Simulation summary

Experiment gives MnCoGe (Pnma) a saturation moment per atom of 1.387 μB (polycrystal, 5 K, SQUID magnetometry).
Task: estimate the PBEsol+SOC result for MnCoGe (I4mm).
Answer: net spin moment 0.98 μ_B/atom

Q: What does r2SCAN meta-GGA give for TiCr2 on AlGaAs2(001)?
A: The interface energy E_int is 0.41 J/m².

Task: estimate the r2SCAN+U result for CoTiTeO6 (P-31c).
Answer: Pugh's ratio B/G 2.26, speed of sound (longitudinal) 6.48 km s⁻¹, v_t 3.42 km s⁻¹, Debye velocity 3.82 km s⁻¹, θ_D 509 K and minimum lattice thermal conductivity 1.5 W m⁻¹ K⁻¹

Q: What does r2SCAN meta-GGA give for BaS3 (barium trisulfide) (P-42_1m)?
A: The Kurtz–Perry effective second-harmonic generation coefficient d_KP is 2.09 pm/V, the d_max for E(2ω) ∥ E(ω) is 2.85 pm/V and the Miller's ratio is 0.021 pm/V.

Task: estimate the HSE06 hybrid DFT result for Ba3CeNi2O8 (P-3m1).
Answer: computed band gap 2.95 eV

Task: estimate the r2SCAN meta-GGA result for HfTaC (P3m1).
Answer: unscreened intraband plasma energy 4.31 eV, first (lowest) plasmon energy 20.97 eV, solar absorptance α_s (opaque) 52 %, visible transmittance T_vis at a film thickness of 10 nm 27 %, energy width ΔE of the hyperbolic window 0.00 eV and absorptive part ε_2 of the interband dielectric function averaged from 800 to 2500 nm 16

Task: estimate the r2SCAN meta-GGA result for Ag2BeGeSe4 (I-4).
Answer: avg. on-site spring constant k of Ag 47 N/m, avg. on-site spring constant k of Be 105 N/m, avg. on-site spring constant k of Ge 200 N/m and avg. on-site spring constant k of Se 131 N/m

Task: estimate the r2SCAN meta-GGA result for Sc2Ni9Zn (P4/mmm).
Answer: volume per atom 11.9 A^3/atom

Q: What does r2SCAN meta-GGA give for Rh3Al2S (I4/mmm)?
A: The shear modulus G is 40 GPa and the elastic modulus (E) is 100 GPa.

Q: What does r2SCAN+rVV10 give for La3CuGaSe7 (P6_3)?
A: The centroid of the occupied Ga 4s PDOS (E_F = 0) is -7.16 eV, the number of electrons in occupied 4p states per Ga atom is 1.8, the number of electrons in occupied 4p states per Se atom is 4.6 and the centroid of the occupied Se 4p PDOS (E_F = 0) is -2.05 eV.

Q: What does r2SCAN shifted to the HSE06 gap with spin–orbit coupling give for Pb3CdSe4 (R-3m)?
A: The computed onset energy in excess of the band gap E_g is 0.35 eV, the direct absorption onset at α = 10 μm⁻¹ is 1.48 eV, the coefficient of direct absorption for 589 nm light is 37 per μm and the photovoltaic efficiency limit of a 0.5 μm film from direct optical transitions is 10.7 %.

Task: estimate the RPA@r2SCAN result for SrHOCl (C2/m).
Answer: enthalpy of formation -2.34 eV per atom